Computed values

According to DD-r2SCANH with spin-orbit coupling, Ag2 Cs1 P1 S4 (C2) has a computed energy gap of 3.4 eV.

According to r2SCAN0, PbTiO3 (P4mm) (+3% biaxial strain in the (001) plane) has a computed energy gap of 3.9 eV.

At the TASK level, elpasolite cesium sodium yttrium fluoride (Fm-3m) shows a computed energy gap of 10.2 eV.

According to r2SCANh, MgAlCrO4 (P-4m2) has a computed energy gap of 4.8 eV.

At the G0W0 with spin-orbit coupling level, RaTe2O5 (P212121) shows a computed energy gap of 5.2 eV.

As measured, GaAs (zincblende, F-43m) at ambient pressure has a band gap of 1.4 eV. According to HSE06@PBE, zinc blende gallium arsenide (F-43m) (at 4 gigapascals) has a computed energy gap of 1.7 eV.

According to DD-r2SCANH, cubic potassium hexahydridosilicate has a computed energy gap of 4.7 eV.

According to r2SCAN, Ca1 F4 O1 Ti1 (Pc) has a computed energy gap of 4.4 eV.

At the r2SCAN+rVV10 level, Tl2EuF8 (I4/mmm) shows a computed energy gap of 0.0 eV.

As measured, CaTaO2N (perovskite, Pnma) has a band gap of 2.4 eV. At the HSE06 level, CaTaO2N (Pna21) shows a computed energy gap of 2.6 eV.

As measured, LiZnAs (F-43m) has a band gap of 1.5 eV (direct). According to HSE06, half-Heusler lithium zinc arsenide (F-43m) has a computed energy gap of 1.5 eV.

At the DD-r2SCANH with spin-orbit coupling level, Ba2As2O7 (barium pyroarsenate) (Pnma) shows a computed energy gap of 7.7 eV.

As measured, CdIn2S4 (Fd-3m) has a band gap of 2.2 eV (single crystal, 0 K, electrical measurements). At the GW (G₀W₀@r2SCAN) level, CdIn2S4 (cadmium indium sulfide) (Fd-3m) shows a computed energy gap of 2.5 eV.

Measurements on S (Fddd) find a band gap of 2.65 eV (298 K). At the HSE06+D3(BJ) level, S (sulfur) (P3121) shows a computed energy gap of 2.8 eV.

At the HSE06@PBE level, Ba2 Ga1 O6 Ta1 (P4/mmm) (biaxially strained by +2.4% in the (100) plane, cell otherwise fixed) shows a computed energy gap of 3.2 eV.

In experiments on unstrained CaSi2 (3-layer polytype, R-3m), the band gap is 0 eV (metallic, no gap). At the PBEsol level, 3R-CaSi2 (R-3m) (-1.2% uniaxial strain along [11-20]) shows a computed energy gap of 0.0 eV.